Simulation summary

Q: What does r2SCAN meta-GGA give for ZnCaSi2O6 (space group No. 15)?
A: The absolute value of the nuclear quadrupole coupling constant of zinc is 27.9 MHz, the position of the highest-frequency peak in the zinc NQR spectrum is 8.37 MHz, the EFG tensor eigenvalue Vzz for Si is -2.60 ×10²¹ V/m² and the EFG asymmetry parameter η at the Si site is 0.33.

Q: What does r2SCAN meta-GGA give for Mg-site As (As_{Mg}) (site 1 of 2) in V2Mg3O8 (space group No. 64) (1 out of 6) (remark: doubtful: it includes the strain energy of another functional's geometry)?
A: The substitution energy is 6.3 eV.

Q: What does r2SCAN meta-GGA give for In5Sn (space group C2/m)?
A: The tin 5p occupation number per atom is 2.4 and the centroid of the occupied Sn 5p PDOS (EF = 0) is -2.85 eV.

Q: What does r2SCAN meta-GGA give for SnAu10Sr (space group No. 47)?
A: The N(EF) with SOC is 0.40 per eV per atom.

Q: What does r2SCAN meta-GGA give for Ni2LaGe2 (space group No. 139)?
A: The plasma energy is 4.57 eV, the root-mean-square Fermi velocity is 4.18 ×10⁵ m/s, the ρ·λ is 11.3 ×10⁻¹⁶ Ω m², the minimum plasma frequency is 4.26 eV, the maximum Drude plasma frequency is 5.12 eV and the ρλ product along the best axis is 10.0 ×10⁻¹⁶ Ω m².

Q: What does r2SCAN meta-GGA give for Ti3V3Pt2 (space group R32)?
A: The bulk modulus B is 184 GPa.

Q: What does r2SCAN meta-GGA give for TaSe2 (space group No. 12)?
A: The N(E) within ~0.4 eV of EF is 0.393 states/eV per atom.

Q: What does r2SCAN meta-GGA give for BiAlRu3Ti3 (space group No. 119)?
A: The formation enthalpy is -0.6 eV/atom.

Q: What does r2SCAN meta-GGA give for RuAcO4Cl (space group No. 12)?
A: The EFG tensor eigenvalue Vzz for Cl is 2.57 ×10²¹ V/m², the EFG asymmetry parameter η at the Cl site is 0.22, the absolute value of the nuclear quadrupole coupling constant of chlorine is 5.07 MHz and the position of the highest-frequency peak in the chlorine NQR spectrum is 2.56 MHz.

Task: estimate the r2SCAN+rVV10 result for PrKS2 (space group No. 166) (at 600 kelvin).
Answer: median MFP of heat-carrying phonons 10 nm, median speed of heat-carrying phonons 2.3 km s⁻¹ and median lifetime of the phonons responsible for heat conduction 4.4 ps

Q: What does r2SCAN meta-GGA give for Nb2CuTe4 (space group No. 6)?
A: The imaginary dielectric function ε2 (interband only) at 3 eV is 12 and the imaginary dielectric function ε2 (interband only) at 5 eV is 11.

Task: estimate the r2SCAN meta-GGA result for AuUSi (space group No. 187).
Answer: EFG asymmetry parameter η at the Si site 0.12

Task: estimate the r2SCAN+U result for schafarzikite-type NiSb2O4.
Answer: lattice vibrational free energy at 50 K 59 meV atom⁻¹, lattice vibrational free energy at 100 K 57 meV atom⁻¹, lattice vibrational free energy at 200 K 45 meV atom⁻¹, lattice vibrational free energy at 298 K 24 meV atom⁻¹, lattice vibrational free energy at 600 K -75 meV atom⁻¹ and lattice vibrational free energy at 1000 K -262 meV atom⁻¹

Task: estimate the r2SCAN meta-GGA result for Ti2Bi5O12 (space group No. 12) (remark: the magnetic order is undecided).
Answer: maximum local magnetic moment 0.15 μ_B, magnetization 0.04 T, magnitude of the spin polarization at the Fermi level 5 % and energy of the lowest non-ferromagnetic order relative to the ferromagnetic state 3 meV per magnetic atom

Q: What does r2SCAN+rVV10 with HSE06 band edges give for Se-site F (F_{Se}) in ordered ZrSe0.5S1.5 (space group No. 12) (in the growth limit that most favours this defect)?
A: The defect formation energy ΔHD,q (q = +1, EF = EV) is -0.51 eV and the defect formation energy ΔHD,q (q = 0, EF = EV) is 0.82 eV.

Q: What does MACE-MPA-0 (machine-learned potential) give for a neutral Cu-on-In antisite defect (Cu_{In}) in InCu (space group No. 194) (supercell of 24 atoms, under copper-rich conditions)?
A: The formation energy is 0.6 eV.

Q: What does r2SCAN meta-GGA give for Al3Rh4Sc (space group No. 123)?
A: The bulk modulus B is 196 GPa.

Q: What does r2SCAN+rVV10 with HSE06 band edges give for orthorhombic Sb2S3(100) grown on cubic Cu3VSe4(110)?
A: The VBO (film − the substrate) is -1.18 eV and the CBO (film − the substrate) is -1.10 eV.

Q: What does r2SCAN+U give for AgCo(SeO3)2 (space group Pna21)?
A: The EFG tensor eigenvalue Vzz for Ag is -6.35 ×10²¹ V/m², the EFG asymmetry parameter η at the Ag site is 0.71, the EFG tensor eigenvalue Vzz for Co is -2.65 ×10²¹ V/m², the EFG asymmetry parameter η at the Co site is 0.63, the absolute value of the nuclear quadrupole coupling constant of cobalt is 26.9 MHz and the position of the highest-frequency peak in the cobalt NQR spectrum is 5.52 MHz.

Q: What does r2SCAN with HSE06 band edges give for Zn on SiGe(001)?
A: The electron Schottky barrier is 0.72 eV and the hole Schottky barrier is 0.31 eV.

Task: estimate the HSE06 hybrid DFT result for K5NaS4O12Cl2 (space group No. 128).
Answer: calculated bandgap energy 7.1 eV

Task: estimate the r2SCAN meta-GGA result for SnAlAu (space group No. 129).
Answer: bare intraband plasma frequency ħω_p 6.05 eV, smallest principal value of unscreened ħω_p 5.91 eV, first (lowest) plasmon energy 14.14 eV, Q_LSP (−ε′/ε″) at 633 nm 0.03, solar absorptance at zero transmittance 33 % and luminous transmittance T_lum for a 10 nm thin film 12 %

Task: estimate the TASK result for Ga2Te5 (space group No. 87).
Answer: calculated widest band gap in the vicinity of the Fermi level 1.720 eV and calculated energy separation between the highest filled and lowest empty states 1.720 eV
In experiments on Ga2Te5 (I4/m), the smallest direct gap is 1.36 eV (film, optical absorption corrected for scattering).

Q: What does r2SCAN+U give for SrMnO2Cl (space group Cmcm)?
A: The EFG tensor eigenvalue Vzz for Sr is 3.22 ×10²¹ V/m², the EFG asymmetry parameter η at the Sr site is 0.24, the absolute value of the nuclear quadrupole coupling constant of strontium is 23.7 MHz, the position of the highest-frequency peak in the strontium NQR spectrum is 3.93 MHz, the EFG tensor eigenvalue Vzz for Mn is 10.9 ×10²¹ V/m² and the EFG asymmetry parameter η at the Mn site is 0.10.